[r²SCAN+rVV10] tetragonal CaY4BiSe4 [I4/m]: net magnetic moment μ = 0.00 Bohr magnetons per atom
[DFT (r2SCAN)] CsOsRhP2 [I-4m2]: resistivity–mean free path product along the worst axis = 265 ×10⁻¹⁶ Ω m²
[r²SCAN+U+rVV10] monoclinic NiSeO3 [C2/m]: magnetic ordering temperature in the mean-field approximation = 58 K, Curie–Weiss θ = -55 K, width of the magnon spectrum = 16 meV, fastest spin-wave speed = 8.1 km s⁻¹, magnon velocity (minimum) = 0.92 km s⁻¹
[r²SCAN+rVV10] rhombohedral Cd4MnS5 [R3m]: splitting between the top valence band and the next same-spin band = 0.05 eV
[r²SCAN+rVV10] Ni(111) on LaB6(111) (calcium hexaboride structure): equilibrium interfacial distance d0 = 1.57 Å
[DFT (r2SCAN)] InS [Pnnm]: cell parameter a = 4.703 Å, b = 10.67 Å, lattice parameter c = 3.962 Å, D_calc = 4.908 g/cm³, avg. NN distance rNN = 2.525 Å, d_min(In–first shell) = 2.525 Å [lab value: a = 4.451, b = 10.65, c = 3.946 Å (orthorhombic, single crystal, 275 K, single-crystal X-ray diffraction, on the paper's own axes), density 5.18 g/cm³]
[r²SCAN+rVV10 with HSE06 band edges] tetragonal Ga4SnSb2Se [I-42m], Ho_{Ga} center, in the growth that favours it most: defect formation energy with EF halfway between the VBM and CBM = 2.86 eV
[DFT (r2SCAN)] monoclinic Pd8SbP2 [C2/m]: DOS within ~0.4 eV of EF = 0.366 states/eV per atom